DFT results

DFT-PBEsol run on lithia(001) (space group P42/mnm), 18.4 Å film finished: calculated E_g (direct) = 3.218 eV
DFT-HSE06 run on C6H11I3N2O (space group P21/c) finished: calculated E_g (direct) = 3.088 eV
DD-r2SCANH run on Zn3Se2Te (space group Imm2) finished: calculated E_g (direct) = 2.408 eV
DFT-PBEsol run on Lu2NbVO8 (space group C2), at 4.5 GPa finished: calculated E_g (direct) = 2.553 eV
SCAN+rVV10 run on BaSbO3 (space group C2/m), on the lattice of BaBiO3 finished: calculated E_g (direct) = 2.048 eV [measured: unstrained BaSbO3 (breathing-distorted cubic perovskite, Fm-3m): smallest direct gap 2.54 eV (powder, 300 K, diffuse reflectance spectroscopy)]
r2SCANh run on HgZn2CdSSe3 (space group Cm), -1.5% biaxial strain in the (001) plane finished: calculated E_g (direct) = 1.306 eV
DFT-HSE06 run on gamma-tellurium dioxide, -3.6% uniaxial strain along [100] finished: calculated E_g (direct) = 4.463 eV [measured: unstrained TeO2 (alpha-TeO2 (paratellurite), P41212): smallest direct gap 3.79 eV (powder, diffuse reflectance spectroscopy)]
GW (G0W0 from r2SCAN) run on GaSiIO6 (space group P312) finished: calculated E_g (direct) = 2.731 eV
DFT-r2SCAN run on AgInSTe (space group I212121) finished: calculated E_g (direct) = 0.675 eV
SCAN+rVV10 run on SiGeO4 (space group I41md) finished: calculated E_g (direct) = 3.860 eV
DFT-PBEsol run on SrPb2Te3 (space group P-3m1) finished: calculated E_g (direct) = 1.122 eV
DFT-HSE06 run on MgZnCd2Te4 (space group Cm), -1.5% biaxial strain in the (010) plane finished: calculated E_g (direct) = 1.969 eV
DFT (LDA) run on Ba4P2IBr (space group P2/m) finished: calculated E_g (direct) = 1.139 eV
M05 run on pseudocubic Si3P4 (space group P-43m) finished: calculated E_g (direct) = 1.883 eV
HISS run on C12H4N2S2 (space group P-1) finished: calculated E_g (direct) = 1.201 eV
MS0 run on TiSn3Se8, isolated sheet, +1.5% uniaxial strain in its plane, at right angles to a shortest lattice vector finished: calculated E_g (direct) = 0.906 eV
GLLB-SC run on α-tungsten hexachloride, +6.75% shear strain between [1-100] and [11-20] finished: calculated E_g (direct) = 3.079 eV
r2SCAN+D3(BJ)-ATM run on ilmenite-type calcium tin oxide finished: calculated E_g (direct) = 4.155 eV
DFT-PBEsol run on Cu2CaSnSe3S (space group Cm) finished: calculated E_g (direct) = 0.432 eV
DFT-HSE06 run on Sr9Te2SeC9 (space group P-62m) finished: calculated E_g (direct) = 2.159 eV
HSE06+D3 run on Bi4Se3Te3 (space group R3m), +2.4% uniaxial strain along [11-20], other dimensions held finished: calculated E_g (direct) = 0.629 eV, strain energy = 4.202 meV/atom, tension-positive uniaxial stress = 1.749 GPa
DFT-HSE06 run on Sr2ScPO6 (space group I4/mmm), on the lattice of Sr2ScSbO6 finished: calculated E_g (direct) = 4.792 eV
HISS run on K2AgAuS2 (space group C2/m), (010) surface, 12.6 Å film finished: calculated E_g (direct) = 3.423 eV
RS-DDH run on Sr4PBiO (space group I4mm) finished: calculated E_g (direct) = 1.817 eV